First-principles data

Within PBEsol with the coupling to phonons, Ti₂W in P-3m1 is found to have an electronic heat capacity coefficient γ_el of 20.92 mJ/(mol K²).
Within r2SCAN meta-GGA, BeF2 in I-42d is found to have a K_0 of 12 GPa. In the lab, BeF2 (amorphous) shows a bulk modulus of 19 GPa (adiabatic).
Mg₃Ir₄Ge in Im-3m was studied in r2SCAN meta-GGA, where its density ρ equals 13.32 g/cc, its cohesive energy equals 5.11 eV atom⁻¹ and its N(E_F) equals 0.30 per eV per atom.
Within r2SCAN meta-GGA, erbium phosphate in I4₁/amd (remark: 4f moments left out) is found to have a magnetization M of 0.00 μ_B/atom.
Within HSE06 hybrid DFT, ordered Rb₁.₅Na₀.₅Se in Ibam is found to have a calculated bandgap of 2.74 eV.
RuCo in Cmmm was studied in DFT (PBE), where its DOS within ~0.2 eV of E_F equals 1.587 states/eV per atom, its Fermi-surface average of v_F equals 3.390 10⁵ m/s, its spin polarization ratio near the Fermi energy equals -20.55 % and its maximum local spin moment equals 1.715 μ_B.
Within DFT (PBEsol), Cd₂LaSbO₆ in R-3 is found to have an ε(0) of 21.8.
IrO₂F₂ in P2₁/c was studied in r2SCAN+rVV10, where its density ρ equals 7.57 g/cc, its cohesive energy equals 4.11 eV atom⁻¹ and its N(E_F) equals 0.152 per eV per atom.
barium indate in Ima2 (ε_[100] = -1%, uniaxial) was studied in DFT (PBEsol), where its calculated direct gap E_g,dir equals 1.020 eV. Experiment gives Ba2In2O5 (Ima2) an optical gap of 2.94 eV (at an unstated temperature, by diffuse reflectance spectroscopy, on a polycrystal).
Within DFT (PBE), Ag₂YScO₄ in Pnnm is found to have an E_form of -2.26 eV atom⁻¹.
GaSBr in P42 was studied in DFT (PBE), where its density ρ equals 2.88 g/cc, its energy relative to competing phases equals 43 meV/atom and its cohesive energy equals 3.09 eV atom⁻¹.
A 2D form of brucite MgH₂O₂ in P-3m1 (number of layers: 1) was studied in PBEsol+D3, where its energy of cleavage equals 1.10 J/m2.